According to r2SCAN, ZrAu2Zn3 in P6/mmm has a volume per atom of 16.8 Å³ per atom.
According to rev-vdW-DF2, Sr2PdAl in R3m has a volume per atom of 33.4 Å³ per atom.
According to r2SCAN+U, Ca8La8Mn7Fe8GeO48 in P1 has a volume per atom of 11.3 Å³ per atom.
At the r2SCAN+U level, CaMg6NiO8 in P4/mmm shows a volume per atom of 9.9 Å³ per atom.
According to r2SCAN+D3(BJ), H3Se2 in P1 (at a pressure of 2 GPa) has a volume per atom of 14.6 Å³ per atom.
According to r2SCAN+U, Li4Fe3GaO8 in R-3m has a volume per atom of 9.1 Å³ per atom.
At the r2SCAN level, HfCo5 in P6/mmm shows a volume per atom of 12.8 Å³ per atom.
According to r2SCAN, Sr2Ca2Zn in I4/mmm has a volume per atom of 39.8 Å³ per atom.
At the r2SCAN+D3(BJ) level, Ga2AlB2P5 in Cm shows a volume per atom of 16.3 Å³ per atom.
According to r2SCAN, Sc3MgNi2 in P4/mmm has a volume per atom of 18.4 Å³ per atom.
According to r2SCAN+rVV10, Ra(H2PO2)2 in Ccce has a volume per atom of 13.6 Å³ per atom.
At the r2SCAN level, Cd2GeSiAs4 in I-4 (at a pressure of 1.5 GPa) shows a volume per atom of 24.1 Å³ per atom.
At the r2SCAN+U level, BiCrO4 in Cmmm shows a volume per atom of 11.8 Å³ per atom.
At the r2SCAN level, Mg17PtAl11 in Cm shows a volume per atom of 19.3 Å³ per atom.
According to HSE06, Na4UO5 in I4/m has a volume per atom of 13.2 Å³ per atom.
According to N12, AlN in F-43m has a volume per atom of 10.1 Å³ per atom. In the lab, AlN (P63mc) shows a volume of 10.43 Å³/atom (diffraction).
According to r2SCAN, Hf4InC2As in P-6m2 has a volume per atom of 16.7 Å³ per atom.
At the r2SCAN+rVV10 level, NaCa2YBr8 in P2/m shows a volume per atom of 31.7 Å³ per atom.
At the r2SCAN+D3(BJ) level, C18H10Se2 in P21/c shows a volume per atom of 10.7 Å³ per atom.
According to r2SCAN, Ca2CoH5 in I4mm has a volume per atom of 10.7 Å³ per atom.
According to r2SCAN, TlCuTc2O8 in C2/m has a volume per atom of 16.3 Å³ per atom.
At the PET-OMat-S (machine-learned potential) level, Cd2SnGeP2Bi2 in C2 shows a volume per atom of 30.7 Å³ per atom.
According to r2SCAN+U, Sr3CaCoO6 in R-3c has a volume per atom of 13.7 Å³ per atom.
According to r2SCAN, Li3Pd2CuH9 in R-3m has a volume per atom of 9.0 Å³ per atom.
At the optB88-vdW level, RhPt in Pm-3m shows a volume per atom of 15.3 Å³ per atom.
At the r2SCAN level, NdRuSi2 in P21/m shows a volume per atom of 18.5 Å³ per atom. Experiment gives NdRuSi2 (P21/m) a volume of 18.17 Å³/atom (diffraction).
At the r2SCAN level, a random alloy of AgGa0.367In0.633O2 in R-3m shows a volume per atom of 13.7 Å³ per atom.
At the r2SCAN level, ScMgZr2Tc8 in P3m1 shows a volume per atom of 16.7 Å³ per atom.
At the r2SCAN+rVV10 level, K2TeSe2 in Cmc21 shows a volume per atom of 31.3 Å³ per atom.
At the r2SCAN+rVV10 level, Fr2LiSbAt6 in Fm-3m shows a volume per atom of 45.6 Å³ per atom.
At the r2SCAN level, Gd2ZnTiO6 in P21/c shows a volume per atom of 11.6 Å³ per atom.
According to r2SCAN+rVV10, La2YAlO6 in Cmc21 has a volume per atom of 14.6 Å³ per atom.